Na (Fm-3m) | PBEsol | volume: 36.3 Å³ per atom; vs experiment: Na (Im-3m): volume = 39.49 Å³/atom (293 K, diffraction)
W₂MoO₂Br₁₁ (P1̄, #2) | r2SCAN+rVV10 (remark: the magnetic order is undecided) | magnetic moment: 0.00 μB per atom
K₃OI (Pm3̄m, #221), 6 GPa | r2SCAN | electron effective mass: 0.44 electron masses
fcc metallic silver, [001]–[110] shear strain: +3% | EAM (force field) | energy relative to the unstrained cell: 2.732 meV/atom | shear stress: 1.706 GPa
calcium hydroxybromide (P6₃mc, #186) | rev-vdW-DF2 | volume: 17.2 Å³ per atom
YRu₃B₂ (P6/mmm, #191) | r2SCAN | logarithmic mean energy of the phonons that couple in r2SCAN: 14.8 meV | London penetration depth without defects in r2SCAN: 56 nm | coherence length without defects in r2SCAN: 100 nm | spread of the superconducting gap over the Fermi surface in r2SCAN: 110 % | product of λ and the phonons' mean square energy: 394 meV²
bismuth tellurium iodide (P3m1, #156) | r2SCAN+rVV10 (remark: without LO-TO splitting) | highest zone-center phonon: 153 cm⁻¹; vs experiment: highest zone-centre phonon = 150 cm⁻¹ (trigonal layered ambient-pressure phase, single crystal, polarised Raman spectroscopy)
B1 rubidium hydride | PBE | volume: 27.7 Å³ per atom; vs experiment: volume = 27.35 Å³/atom (298 K, diffraction)
A15 Mo3Ga (Pm-3n) | r2SCAN | formation energy: -0.19 eV per atom; vs experiment: formation enthalpy = -0.172 eV/atom (powder, high-temperature direct synthesis calorimetry)
TiSnS₄, isolated sheet | PBE | density of states within about 0.2 eV of the Fermi level: 0.134 states/eV per atom
CdAs (Pbca, #61) | r2SCAN+D4 | magnetic moment: 0.00 μB per atom
rock-salt YN (Fm-3m) | r2SCAN (remark: doubtful: it includes the strain energy of another functional's geometry) | formation energy: -1.98 eV per atom; vs experiment: formation enthalpy = -71.5 kcal/mol (fcc, 298 K)
La₃Ga (P6₃/mmc, #194) | r2SCAN | volume: 30.2 Å³ per atom
ZrPtS₂Se₂ (P3m1, #156), neutral Se vacancy (next to 3 Pt), supercell size: 24 atoms | rev-vdW-DF2 | density of states within about 0.4 eV of the Fermi level: 0.279 states/eV per atom
W₄CrSiB₂ (I4/mcm, #140), wavelength: 633, thickness: 10 | PBEsol | least plasma energy over polarisations: 4.59 eV | ratio of the second-greatest to the greatest of the three principal plasma energies: 0.92 | reflectance at 633 nm: 65 % | plasmonic quality −ε1/ε2 at 633 nm: 0.64 | lightness L*: 77 | redness a*: 8
NaMgNbO₄ (C2, #5) | r2SCAN | formation energy: -2.72 eV per atom